Computed values

V_O in CsNO2 (P3_121) was studied in r2SCAN with HSE06 band edges, where its transition level above valence band (+1/0) equals 1.65 eV and its transition level below conduction band (+1/0) equals 2.64 eV.

Within DFT (r2SCAN), barium nickel oxide (Ba2NiO4) (I4/mmm) is found to have a width of the clear window above the lowest plasmon of 0.00 eV, a width of the hyperbolic range of photon energy of 0.23 eV, a chroma C* of 22, a lightness L* of 56, a redness a* of 15 and a yellowness b* of 16.

Within DFT (r2SCAN), AlCaSiH (P3m1) is found to have an elastic constant (C11) of 158 GPa, an elastic constant (C12) of 49.7 GPa, an elastic constant (C13) of 23.5 GPa, an elastic constant (C33) of 68.7 GPa, an elastic constant (C44) of 38.9 GPa and an elastic constant (C14) of -13.0 GPa.

the Ir-Al compound IrAl8 (I4/mmm) ((110)-plane biaxial strain: -1.5%) was studied in HISS, where its density of states within about 0.2 eV of the Fermi level equals 0.344 states/eV per atom, its energy relative to the unstrained cell equals 5.205 meV/atom and its mean in-plane stress, positive in tension equals -3.864 GPa.

Within r2SCAN+rVV10, rubidium lithium iridium chloride (RbLiIrCl6) (P312) is found to have an effective density of valence states at 300 K of 1.5e+20 per cm³, a distance to the next valence band of its spin of 0.08 eV and a distance to the valence top of the other spin of 0.18 eV.

Within DFT (r2SCAN), the 193Ir Mössbauer spectrum of AcNiIrO6 (P312) is found to have an isomer shift against Ir metal (Ir) of 0.85 mm/s.

Within DFT (r2SCAN), lanthanum iridium silicide (LaIrSi) (P6_3/mmc) is found to have a formation energy of -1.02 eV per atom.

strontium calcium sulfide (SrCa3S4) (P4/mmm) was studied in BEEF-vdW, where its lowest optical phonon at the zone centre (negative if imaginary) equals 73.51 cm⁻¹.

scandium molybdenum germanide (ScMoGe) (P4/nmm) was studied in DFT (r2SCAN), where its wavelength (dip in reflectance) equals 530 nm and its reflectance (dip in reflectance) equals 50 %.

the Hf-Ta-Au compound Hf2TaAu (P4/mmm) was studied in DFT (r2SCAN), where its permittivity at 633 nm (ε1) equals -3.5 and its permittivity at 633 nm (ε2) equals 18.

Within DFT-PBEsol, BaGaN (P4/nmm) is found to have a resistivity times mean free path, ρλ (along c) of 48.79 10⁻¹⁶ Ω m².

Within DFT (r2SCAN), rubidium neodymium oxide (RbNdO2) (R-3m) is found to have a mean on site force constant (Rb) of 45 N/m, a mean on site force constant (Nd) of 201 N/m and a mean on site force constant (O) of 107 N/m.

zirconium niobium antimonide (Zr3NbSb) (C2/m) was studied in DFT (r2SCAN), where its states at Fermi level with spin-orbit coupling equals 0.97 per eV per atom.

AuTi4C2S (P-6m2) was studied in DFT (r2SCAN), where its mean Bader charge (Ti) equals 1.62 e, its mean Bader charge (Au) equals -1.11 e, its mean Bader charge (C) equals -2.04 e and its mean Bader charge (S) equals -1.29 e.

the Nb-Fe-Co-Al compound NbFeCoAl (F-43m) was studied in DFT (r2SCAN), where its plasma frequency equals 3.62 eV, its rms Fermi velocity equals 4.79 ×10⁵ m/s and its resistivity times mean free path equals 18.5 ×10⁻¹⁶ Ω m².

Within DFT (r2SCAN), the Ba-Cu-Au compound Ba2CuAu (Pmc2_1) is found to have a plasma energy (a) of 2.6 eV, a plasma energy (b) of 2.4 eV and a plasma energy (c) of 2.2 eV.

Within DFT-PBEsol, the Ti-Mo-Ga compound TiMo2Ga9 (Fmmm) (remark: without LO-TO splitting) is found to have a highest zone-center phonon frequency of 283 cm⁻¹.

MnLa4OSe6 (P6_3mc) was studied in DFT (r2SCAN), where its field gradient Vzz (Mn) equals 0.41 ×10²¹ V/m², its field gradient's asymmetry (Mn) equals 0.00, its quadrupole coupling size (Mn) equals 3.29 MHz, its highest NQR line (Mn) equals 0.987 MHz, its field gradient Vzz (O) equals 0.87 ×10²¹ V/m² and its field gradient's asymmetry (O) equals 0.00.

Within r2SCAN + spin-orbit coupling, negative charge carriers (e⁻) in Sc2Ba3O5Se (P4/mmm) is found to have a Seebeck coefficient at 600 K (doping 1e+18 per cm³) of -545 μV/K, a Seebeck coefficient at 600 K (doping 1e+19 per cm³) of -349 μV/K, a Seebeck coefficient at 600 K (doping 1e+20 per cm³) of -174 μV/K and a Seebeck coefficient at 600 K (doping 1e+21 per cm³) of -54 μV/K.

Electrons in Pb2O(SO4) (C2/m) was studied in r2SCAN + spin-orbit coupling, where its Seebeck coefficient at 300 K (doping 1e+18 per cm³) equals -462 μV/K, its Seebeck coefficient at 300 K (doping 1e+19 per cm³) equals -267 μV/K, its Seebeck coefficient at 300 K (doping 1e+20 per cm³) equals -102 μV/K and its Seebeck coefficient at 300 K (doping 1e+21 per cm³) equals -23 μV/K.

Within r2SCAN+rVV10, La4SiSeS2 (P2/m) is found to have an elastic constant (C11) of 126 GPa, an elastic constant (C12) of 40.4 GPa, an elastic constant (C13) of 56.4 GPa, an elastic constant (C22) of 129 GPa, an elastic constant (C23) of 57.9 GPa and an elastic constant (C33) of 110 GPa.

La4Ir3Pd (Pmm2) was studied in DFT (r2SCAN), where its nearest neighbours (Ir–Pd) equals 2.88 Å and its nearest neighbours (La–Ir) equals 2.95 Å.

Within r2SCAN + spin-orbit coupling, positive charge carriers (holes) in calcium titanium nitride (Ca4TiN4) (P-1) is found to have a highest power factor over relaxation time (300 K) of 8.3 ×10¹⁰ W/(m K² s) and a highest power factor over relaxation time (900 K) of 18 ×10¹⁰ W/(m K² s).

Pt6CuZn5 (Immm) was studied in DFT (r2SCAN), where its states at the Fermi level per eV per atom of its element (Pt 5d) equals 0.20, its states at the Fermi level per eV per atom of its element (Cu 3d) equals 0.16 and its states at the Fermi level per eV per atom of its element (Zn 3d) equals 0.008.

potassium strontium platinum oxide (KSr3PtO6) (R-3c) was studied in DFT (r2SCAN), where its volume equals 14.8 Å³ per atom.

Within DFT (r2SCAN), the 119Sn Mössbauer spectrum of CePdSn (P-62m) is found to have an isomer shift against CaSnO3 or SnO2 (Sn) of 1.83 mm/s, a quadrupole splitting (Sn) of -0.86 mm/s, a field gradient Vzz (Sn) of 10.4 ×10²¹ V/m² and a field gradient's asymmetry (Sn) of 0.11.

Within Eliashberg theory (on r2SCAN's linear response, with PBEsol's spin-orbit correction), Ge4Te5 (P-3m1) (spin-orbit: if heavy) is found to have a superconducting temperature by isotropic Eliashberg theory in r2SCAN, with any correction for spin-orbit coupling of 3.1 K, a superconducting temperature by anisotropic Eliashberg theory in r2SCAN, with any correction for spin-orbit coupling of 4.3 K, an electron-phonon coupling λ of 0.81, a logarithmic mean energy of the phonons that couple of 7.3 meV, a Sommerfeld coefficient γ in r2SCAN, with any correction for spin-orbit coupling of 14.80 mJ/(mol K²) and a London penetration depth without defects in r2SCAN, with any correction for spin-orbit coupling of 97 nm.

Within DFT (r2SCAN), SrPd4In8 (I4/mmm) is found to have a width of hyperbolic range of 0.00 eV and a mean interband ε2 from 800 to 2500 nm of 45.

zirconium titanium vanadium carbide (ZrTi2VC4) (C2/m) was studied in DFT (LDA), where its volume equals 10.2 Å³ per atom.

Within hybrid DFT (HSE06), NiSi2 (Fm-3m) (-2.25% biaxial strain in the (110) plane, other dimensions held) is found to have a density of states within about 0.2 eV of the Fermi level of 0.231 states/eV per atom, a mean Fermi velocity of 7.188 10⁵ m/s, an energy relative to the unstrained cell of 14.42 meV/atom and a mean in-plane stress, positive in tension of -8.631 GPa.

the Np-Ga compound NpGa3 (P4/mmm) (+2.25% [110] uniaxial strain) was studied in DFT (LDA) (remark: not the ground state), where its density of states within about 0.4 eV of the Fermi level equals 1.845 states/eV per atom and its largest spin moment on one atom equals 3.308 μB. In experiments on unstrained NpGa3 (Pm-3m), the ordered moment is 1.5 μB (for Np, Mössbauer spectroscopy).

C4H9O3ReS (P2_12_12_1) was studied in r2SCAN+rVV10, where its distance to the next valence band equals 0.00 eV.